[HSE06] a-Zr33.33O66.67, interstitial Ti (Ti_i), arithmetic mean over sites (remark: this method failed its lab check; a learned potential made the glass; the carrier often lies away from the defect): transition level above valence band (+2/0) = 4.42 eV, transition level below conduction band (+2/0) = 0.79 eV
[r²SCAN+rVV10] Fd-3m LiGa(100) on Fm-3m PmPo(100): work of separation = 1.05 J/m², shortest distance across = 2.90 Å, contact potential = 0.41 eV
[r²SCAN+rVV10] VW2Se4S2 (space group P3m1, trigonal): mean Bader charge (V) = 1.54 e, mean Bader charge (W) = 1.16 e, mean Bader charge (Se) = -0.57 e, mean Bader charge (S) = -0.79 e
[r²SCAN+rVV10] C8H8Br2N2OSTe (space group P-1, triclinic): mean Bader basin volume (Br) = 34.5 Å³
[r²SCAN] CsNa2Cu3As2 (space group R-3m, rhombohedral): energy above hull = 0.0 meV/atom, cohesive energy = 2.92 eV/atom, density = 4.46 g/cm³
[HSE06] Na3SeO4F (space group P-43m, cubic): formation energy = -1.70 eV per atom
[r²SCAN] RaSrF4 (space group I41/amd): energy above hull = 28 meV/atom, cohesive energy = 5.26 eV/atom, density = 5.72 g/cm³, formation energy with spin-orbit coupling = -4.127 eV/atom
[r²SCAN+rVV10 with HSE06 band edges] BaTe(100) (Fm-3m)/Ca2Si(001) (Pnma): valence offset (film less substrate) = -1.93 eV, conduction offset (film less substrate) = -0.558 eV
[r²SCAN] LiPd2Sn (space group Fm-3m, cubic): density = 9.00 g/cm³, energy above competing phases = -50 meV/atom, cohesive energy = 3.89 eV/atom, states at Fermi level = 0.38 per eV per atom
[r²SCAN+rVV10] YAgTe2 (space group P21/c, monoclinic): energy above hull = 56 meV/atom, cohesive energy = 4.16 eV/atom, density = 6.07 g/cm³, formation energy with spin-orbit coupling = -1.019 eV/atom; vs measured: YAgTe2 (trigonal, CuScS2 type, P3m1): density 6.6 g/cm³ (X-ray)
[PBEsol] Ca2MgAg4Ga3 (space group P-4m2, tetragonal): volume = 20.6 Å³ per atom
[r²SCAN] Sc3Ge5 (space group Fdd2, orthorhombic): calculated band gap = 0.00 eV
[r²SCAN+U] CsNa2MnO4 (space group I-42m, tetragonal): magnetic moment = 0.00 μB per atom
[SevenNet-l3i5 (machine-learned potential)] Y4NbV3Si4 (space group I-42m): lowest optical phonon at the zone centre (negative if imaginary) = 89.86 cm⁻¹
[r²SCAN] CeNi5In (space group P63/mmc, hexagonal): electrons per atom (filled shells, In 5s) = 1.2, band centre from the Fermi level (filled shells, In 5s) = -6.38 eV, electrons per atom (filled shells, In 5p) = 2.3, band centre from the Fermi level (filled shells, In 5p) = -3.24 eV
[r²SCAN] Ca2IrNi4Sb3 (space group C222, orthorhombic), Ge-for-Sb substitution (GeSb) (4-fold site), substitution level 1/9: lattice constant a = 5.914 Å, lattice constant b = 5.927 Å, lattice constant c = 10.38 Å, mean distance from the doped site to its 4 nearest neighbours = 2.397 Å, change in volume per atom = -1.198 %
[r²SCAN+rVV10] Cd2GeAs4(001) (Pnma) deposited on SrTe(100) (Fm-3m): work of separation = 0.356 J/m², shortest distance across = 3.01 Å, interface dipole = 0.926 eV
[r²SCAN+rVV10] TaN(10-11) (P-62m) deposited on HfMo2(100) (Fd-3m): work of separation = 4.22 J/m², shortest distance across = 2.03 Å, contact potential = 0.38 eV
[r²SCAN] Sr7Zr(BO3)6 (space group R-3, rhombohedral), for T = 300 K: median free path (heat carriers) = 10 nm, median speed (heat carriers) = 2.5 km/s, median lifetime (heat carriers) = 4.0 ps
[HSE06] Mg in place of Ga at the interface of Ag(110) on GaAs(110), 2.2×10¹⁴ per cm² (remark: the reference site may not be converged; an idealized interface; the same calculation in r2SCAN failed its lab check on Si and Ge): segregation energy (from the interior of GaAs) = -0.91 eV
[r²SCAN+rVV10] a-Sb36Se64 (remark: a learned potential made the glass): harmonic heat capacity (500 K) = 0.261 J/(g K), harmonic heat capacity (600 K) = 0.262 J/(g K)
[r²SCAN+D3(BJ)] Sc3Se2O2 (space group C2/m, monoclinic): density of states within about 0.2 eV of the Fermi level = 0.284 states/eV per atom
[r²SCAN+U] Li2CeMnO4 (space group I-4m2): bulk modulus = 93 GPa
[r²SCAN] Ni2AuGa2 (space group P4/mbm, tetragonal): mean Bader basin volume (Ni) = 12.0 Å³, mean Bader basin volume (Au) = 18.5 Å³, mean Bader basin volume (Ga) = 12.0 Å³
[r²SCAN+rVV10] HoTe(100) (Fm-3m) deposited on SiO2(001) (P41212): shortest distance across = 2.00 Å
[r²SCAN] B2 ScIr (space group Pm-3m, cubic): colour CIELAB (L*) = 79, colour CIELAB (a*) = 1, colour CIELAB (b*) = 28, colour CIELAB (C*) = 28
[PET-OMAD-S (machine-learned potential)] ordered Mg0.4Cd0.6S0.8Se0.2 (space group Imm2, orthorhombic), +1.5% biaxial strain in (001), no Poisson relaxation: energy relative to the unstrained cell = 3.987 meV/atom, mean in-plane stress, positive in tension = 1.691 GPa
[r²SCAN+U+rVV10] CoCl2·H2O (space group Pna21, orthorhombic): hole mass (along c) = 0.51 m_e, hole mass (along a) = 36 m_e
[r²SCAN] PdZn2Al (space group P63/mmc, hexagonal): formation energy = -0.41 eV per atom
[r²SCAN+rVV10] ordered SnS0.8Se0.2 (space group R-3m, rhombohedral), in the unit cell of Pb5S4Se: calculated band gap = 0.00 eV; vs measured: SnS0.8Se0.2 (alloy, orthorhombic, Pnma): smallest direct gap 1.2 eV (film, UV-Vis transmission)
[r²SCAN] AcTc2O8Br (space group C2/m, monoclinic): mean Bader charge (Ac) = 2.42 e, mean Bader charge (Tc) = 2.64 e, mean Bader charge (O) = -0.88 e, mean Bader charge (Br) = -0.70 e
[r²SCAN with HSE06 band edges] LaHPo (space group P-6m2, hexagonal), vacant La site (VLa): zero phonon line (electron capture at charge +1) = 1.59 eV, relaxation energy (electron capture at charge +1) = 1.01 eV